Crystal & Symmetry & Case & Theory & Result & expt. \\
\hline
α-diarsenic tritelluride & C2/m & - & r2SCAN+rVV10 & formation energy -0.01 eV atom⁻¹ & formation enthalpy -38 kJ/mol, or -0.0788 eV/atom \\
hexagonal vanadium diboride & - & - & DFT (r2SCAN) & volume 7.8 Å³ per atom & volume 7.82 Å³/atom (diffraction) \\
hexagonal lutetium monotelluride (LuTe) & P$\bar{6}$m2 & - & r2SCAN+rVV10 & theoretical density 9.23 g/cm3; cohesive energy 4.87 eV atom⁻¹; N(E$_F$) 0.37 per eV per atom & - \\
rhombohedral Cs$_2$TlSb$_3$ & R3m & - & DFT (PBEsol) & net magnetization 0.00 μ_B/atom & - \\
trigonal GaAl$_2$P$_3$ & P3m1 & - & PET-MAD-S 1.6+D3(BJ) (machine-learned potential) & κ$_l$,avg (300 K) 53.37 W/(m K); basal-plane (⊥ c) lattice thermal conductivity at T = 300 K 60.47 W/(m K); lattice contribution to the c-axis thermal conductivity at 300 K 39.17 W/(m K); Tr(κ$_L$)/3 at 300 K with zero isotopic mass variance 54.71 W/(m K) & - \\
K3TiS4 & Pmm2 & - & DD-r2SCANH & DD-r2SCANH minimum direct gap minus fundamental gap 0.00 eV & - \\
PaAsO & P4/nmm & - & DFT (PBEsol) & logarithmic average phonon frequency ω$_{log}$ 16.6 meV; λ⟨ω²⟩ 73 meV² & - \\
YRuB2 & Pnma & - & DFT (PBEsol) & PBEsol orientation-averaged coefficient of linear thermal expansion α at 300 K in the full quasiharmonic approximation 7.3 10⁻⁶/K; PBEsol percentage of the other modes' thermal expansion cancelled at 300 K by phonons that stiffen on expansion 0.0 % & - \\
cubic boron monophosphide (BP) & Fm$\bar{3}$m & - & GFN1-xTB (tight binding) & volume 10.6 Å³ per atom & BP (F-43m): volume 11.77 Å³/atom (diffraction) \\
Mn3O4 & I41/amd & - & r2SCAN+U & volume magnetization μ$_{0M}$ 0.00 T; energy change from FM to the most stable non-FM ordering -44 meV per magnetic atom & saturation magnetisation 0.274 T (body-centred tetragonal, 0 K) \\
tetragonal Ca$_3$Fe$_2$O$_5$Br$_2$ & I4/mmm & bands: r2scan & constrained RPA (on r2SCAN's bands without spin) & constrained-RPA on-site interaction U for the frontier d manifold 4.0 eV; intra-atomic exchange parameter J$_{cRPA}$ for the frontier d states 0.44 eV; U/W for the frontier d manifold in the constrained random-phase approximation 0.73; ratio (cost of electron transfer between two ions)/(orbital broadening by hopping) 1.54 & - \\
monoclinic cesium hexachlorotungstate(V) (CsWCl$_6$) & C2/c & - & DFT (PBE) & net magnetization 0.12 μ_B/atom & - \\
Ta2Nb3Si3B & P63/mcm & - & DFT (PBE) & theoretical density 9.13 g/cm3; E$_{compound}$ − E$_{competing}$ phases 11 meV atom⁻¹; cohesive energy 7.03 eV atom⁻¹; N(E$_F$) 0.42 per eV per atom & - \\
VFe2Ga & Fm-3m & - & DFT (PBEsol) & formation energy -0.38 eV atom⁻¹ & - \\
monoclinic K$_3$CuMo$_2$O$_8$ & C2 & - & DFT (r2SCAN) & calculated band gap 2.34 eV & - \\
cubic Li$_7$Si$_2$ & Fm$\bar{3}$m & - & DFT (r2SCAN) & theoretical density 1.25 g/cm3; cohesive energy 2.09 eV atom⁻¹; N(E$_F$) 0.29 per eV per atom & Li7Si2 (Pbam): density 1.292 g/cm³ \\